How well do first-principles methods describe Na4NpO5 (I4/m)?

### Formation energy
| source | value | notes |
|---|---|---|
| r²SCAN | -2.438 eV/atom | calculated |
| r2SCAN+U | -2.415 eV/atom | calculated |
| r2SCAN+rVV10 | -2.46 eV/atom | calculated |
| MACE-MPA-0 (machine-learned potential) | -2.356 eV/atom | calculated |
| SevenNet-0 (machine-learned potential) | -2.255 eV/atom | calculated |
| PBE | -2.206 eV/atom | calculated |
| PBEsol | -2.205 eV/atom | calculated |
| experiment | -2300 kJ/mol, or -2.4 eV/atom | formation enthalpy, 298.15 K, solution calorimetry |